Ga$_{2}$Te$_{2}$BrI in Cm, No. 8 / rVV10 / mean atomic volume 34.2 Å3/atom
ScS in P6$_{3}$/mmc, No. 194 / r²SCAN / mean atomic volume 18.0 Å3/atom [experiment: ScS (Fm-3m): volume = 17.23 Å³/atom (diffraction)]
Zr3TiAu4Al4 in C2/m / PET-OMat-S (machine-learned potential) / mean atomic volume 18.0 Å3/atom
A15 Nb$_{3}$Al in Pm-3n, No. 223 / revPBE+D3 / mean atomic volume 16.6 Å3/atom
Na$_{2}$PdP$_{2}$O$_{7}$ in C2/c, No. 15 / r²SCAN+rVV10 / mean atomic volume 12.6 Å3/atom [experiment: volume = 12.96 Å³/atom (diffraction)]
W$_{3}$MoS$_{3}$Se$_{5}$ in P3m1, No. 156, external pressure of 4.5 GPa / rVV10 / mean atomic volume 18.9 Å3/atom
PtPd$_{2}$Li in P4/mmm, No. 123 / HSE06 / mean atomic volume 14.3 Å3/atom
KTcO$_{3}$ in Pm-3m, No. 221 / r²SCAN / mean atomic volume 11.7 Å3/atom
La$_{5}$Te$_{5}$S in C2/m, No. 12 / r²SCAN+rVV10 / mean atomic volume 34.6 Å3/atom
Ag$_{6}$SeS$_{2}$ in C2/m, No. 12 / r²SCAN / mean atomic volume 23.4 Å3/atom
CuCoRhF6 in P312 / AM05+U / mean atomic volume 12.1 Å3/atom
C$_{4}$H$_{5}$N$_{3}$O$_{2}$ in P1, No. 1, external pressure of 4 GPa / PBEsol+D3(BJ) / mean atomic volume 7.7 Å3/atom [experiment: C4H5N3O2 (P1) at ambient pressure: volume = 9.69 Å³/atom (105 K, diffraction)]